Computed values

1. Ba4Ga3Ge (Pmm2): DFT-r2SCAN bulk modulus 25 GPa
2. alpha-quartz SiO2 (P3_121): DFT-r2SCAN bulk modulus 38 GPa; vs lab value: bulk modulus 37 GPa (quartz, 298 K)
3. Sc8CP3Se3 (R-3m): DFT-r2SCAN bulk modulus 84 GPa
4. Be6ZnC2N2 (R-3m): DFT-r2SCAN bulk modulus 207 GPa
5. MgLa2Cu3Al4 (P-4m2): PET-OMAD-S (machine-learned potential) (remark: doubtful: it relaxed to a cell whose proportions differ from the given one's by over 8%) bulk modulus 72 GPa
6. Bi2Te3 (P-3m1): r2SCAN+rVV10 bulk modulus 28 GPa; vs lab value: Bi2Te3 (R-3m): bulk modulus 37.4 GPa (at room temperature)
7. Nb4Cu3 (P6/mmm): DFT-HSE06 bulk modulus 174 GPa
8. SrPt3As (P4mm): DFT-r2SCAN bulk modulus 131 GPa
9. HfTi2Ir3 (P4/mmm): DFT-r2SCAN bulk modulus 237 GPa
10. MgNi2IrB (P4/mmm): DFT-r2SCAN bulk modulus 189 GPa
11. SiSn (P6_3mc): DFT-PBEsol bulk modulus 62 GPa
12. Zr4Co2AsP (Pm): DFT-r2SCAN bulk modulus 143 GPa